Calculated properties

* Fe4RuTi5 (space group P4/mmm), +0.8% [110] uniaxial strain: PBEsol volume 12.8 Å3/atom
* ZrNiO3 (space group R-3), +1% equibiaxial strain in (10-10): HSE06 volume 11.5 Å3/atom
* V2ThHgO8 (space group I-4m2): r²SCAN volume 14.2 Å3/atom
* ZnOsMnMo (space group F-43m): MACE-MPA-0 (machine-learned potential) volume 14.1 Å3/atom
* MgCd3S2Se2 (space group R3m), at 1.5 GPa: PET-OMat-S (machine-learned potential) volume 26.4 Å3/atom
* CaCrC2O6 (space group P-1): r2SCAN+U volume 11.2 Å3/atom
* AgCuZnGeS4 (space group I-4): PBEsol volume 19.5 Å3/atom
* In4NAs3 (space group Amm2), -1.5% biaxial strain in the (001) plane: HSE06 volume 24.4 Å3/atom
* α-PbO (space group P4/nmm), -1% [100] uniaxial strain: rVV10 volume 20.8 Å3/atom [experimental value: unstrained PbO (P4/nmm): volume = 19.68 Å³/atom (77 K, diffraction)]
* Ta10Nb (space group C2/m): r²SCAN volume 18.1 Å3/atom
* Hf4Cu3K5O12 (space group P-62m): HSEsol volume 14.4 Å3/atom
* ZnIrCrTi (space group F-43m), parallel (FM) spin order: OFR2 volume 13.9 Å3/atom
* Ta7B2C6 (space group P-3m1): revTPSS volume 10.6 Å3/atom
* Zn4Be3H4Te5 (space group P1): r2SCANh volume 20.3 Å3/atom
* NiV3Sb5 (space group Cmc21): r2SCAN+rVV10 volume 20.0 Å3/atom
* Ru2BaGe2 (space group Fddd): r²SCAN volume 21.6 Å3/atom
* Cu4La3Ca (space group P4/mmm): r²SCAN volume 23.7 Å3/atom
* ordered In0.5Ga0.5As0.25Sb0.75 (space group P3m1): r²SCAN volume 30.5 Å3/atom
* KFr3BrCl3 (space group Amm2): r²SCAN volume 43.4 Å3/atom
* LuB2C2 (space group I4/mcm): LAK volume 9.9 Å3/atom [experimental value: LuB2C2 (P4/mbm): volume = 9.76 Å³/atom (diffraction)]
* Al4C2SSe (space group I-4): TM volume 15.6 Å3/atom
* Ag2CrO6P (space group C2/m): r²SCAN volume 12.2 Å3/atom
* CuPtCo3 (space group R3m), at p = 10 GPa: SevenNet-0 (machine-learned potential) volume 11.8 Å3/atom
* CuPd3 (space group Imm2): r²SCAN volume 14.2 Å3/atom